Formula	Symmetry	Case	experiment	Method	Remark	Result
glassy 83SnO2-8.8Ga2O3-8.2In2O3 (mol%)	-	-	-	r2SCAN+rVV10	a learned potential made the glass	S_vib at T = 300 K 2.37 k_B per atom; zero-point vibrational energy 68.3 meV atom⁻¹
Zr2FeRu	P4/mmm, tetragonal	-	-	r2SCAN	-	energy above the convex hull 64 meV atom⁻¹; atomisation energy per atom 5.96 eV per atom; N(EF) 0.41 per eV per atom; bare electronic specific heat coefficient γ 3.84 mJ/(mol K²); theoretical density 8.36 g/cm^3
CoGa3	P42/mnm, tetragonal	-	Sommerfeld coefficient = 2.5 mJ/(mol K²) (tetragonal)	r2SCAN with the coupling to phonons	-	r2SCAN electronic specific heat coefficient γ, including any spin-orbit correction 2.60 mJ/(mol K²)
CoNi14Rh	Amm2	-	-	r2SCAN	-	energy above the convex hull 23 meV atom⁻¹; atomisation energy per atom 4.69 eV per atom; N(EF) 1.12 per eV per atom; bare electronic specific heat coefficient γ 42.1 mJ/(mol K²); theoretical density 9.43 g/cm^3
VSe	P63/mmc	-	-	r2SCAN, quasi-harmonic to first order, at constant pressure, with the electrons' part, if any	-	Cp(300 K) from r2SCAN 47.4 J/(mol K)
NaAlP2S6	Fdd2, orthorhombic	-	-	r2SCAN	-	CV,m at 50 K 46 J/(mol K); CV,m at 100 K 110 J/(mol K); CV,m at 200 K 180 J/(mol K); CV,m at 298 K 210 J/(mol K); CV,m at 600 K 238 J/(mol K); CV,m at 1000 K 245 J/(mol K)
AuSbAs	P213	-	-	r2SCAN+rVV10, harmonic	-	maximum phonon frequency (r2SCAN) 203 1/cm; DFT (r2SCAN) vibrational entropy at T = 298 K 121.5 J/(mol K); largest imaginary phonon frequency (r2SCAN, given as negative, 0 if none) 0 1/cm; RMS displacement of Sb along one axis at 0 K (r2SCAN) 0.0374 Å; centroid of the Sb-projected phonon DOS calculated with r2SCAN 125 1/cm; mean force constant of Sb (r2SCAN) 128 N/m
EuB4O7	Pmn21, orthorhombic	-	-	r2SCAN	-	lattice vibrational entropy at 50 K 8 J/(mol K); lattice vibrational entropy at 100 K 28 J/(mol K); lattice vibrational entropy at 200 K 76 J/(mol K); lattice vibrational entropy at 298 K 126 J/(mol K); lattice vibrational entropy at 600 K 266 J/(mol K); lattice vibrational entropy at 1000 K 398 J/(mol K)
Sc3GaC	Pm-3m, cubic	-	-	first-order quasi-harmonic phonons in HSE06 (with r2SCAN's k-mesh correction)	-	HSE06 direction-averaged linear CTE at 300 K 7.7 ppm/°C; HSE06 average coefficient of linear thermal expansion between 300 and 1000 K 8.6 ppm/°C; average Grüneisen parameter at 300 K (HSE06) 1.25; isochoric temperature derivative of pressure at 300 K from the HSE06 hybrid functional 2.47 MPa/K; HSE06 bulk modulus (Reuss average) at 300 K 105.7 GPa; heat capacity at constant pressure at 300 K by HSE06 108.0 J/(mol K)
MoGeSi	Imm2, orthorhombic	at the lattice parameters of TiGeSi	-	PBEsol+DMFT	-	Sommerfeld parameter γ 2.817 mJ/(mol K²)
CaRu2Ga3	Cmcm	-	-	r2SCAN	-	energy above the convex hull 21 meV atom⁻¹; atomisation energy per atom 4.29 eV per atom; N(EF) 0.46 per eV per atom; bare electronic specific heat coefficient γ 6.48 mJ/(mol K²); theoretical density 6.93 g/cm^3
PtMn7	P-6m2, hexagonal	-	-	PBEsol+DMFT	-	Sommerfeld parameter γ 33.880 mJ/(mol K²)
La5Pd5Zn2	C2/m, monoclinic	-	-	r2SCAN	-	energy above the convex hull 60 meV atom⁻¹; atomisation energy per atom 4.32 eV per atom; N(EF) 0.57 per eV per atom; bare electronic specific heat coefficient γ 16.2 mJ/(mol K²); theoretical density 7.77 g/cm^3
Fe3B	Pnma, orthorhombic	uniaxial [001] strain of +1.5%	-	PBEsol+DMFT	-	Sommerfeld parameter γ 45.52 mJ/(mol K²)
CaMgZn	Pbcm	-	-	r2SCAN	-	energy above the convex hull 25 meV atom⁻¹; atomisation energy per atom 1.95 eV per atom; N(EF) 0.47 per eV per atom; bare electronic specific heat coefficient γ 3.30 mJ/(mol K²); theoretical density 2.92 g/cm^3
PtAs2	Pnnm, orthorhombic	-	PtAs2 (Pa-3): formation enthalpy = -176 kJ/mol (at 298 K, from decomposition pressures by torsion effusion); PtAs2 (sperrylite, Pa-3): density = 10.58 g/cm³ (natural crystal)	r2SCAN	-	energy above the convex hull 36 meV atom⁻¹; atomisation energy per atom 4.36 eV per atom; N(EF) 0.09 per eV per atom; bare electronic specific heat coefficient γ 0.63 mJ/(mol K²); theoretical density 10.21 g/cm^3; formation energy with SOC -0.552 eV per atom